1. rhombohedral BiI3 (R-3): r2SCAN+rVV10 atomic volume 42.9 Å³/atom; vs lab value: volume 42.23 Å³/atom (diffraction)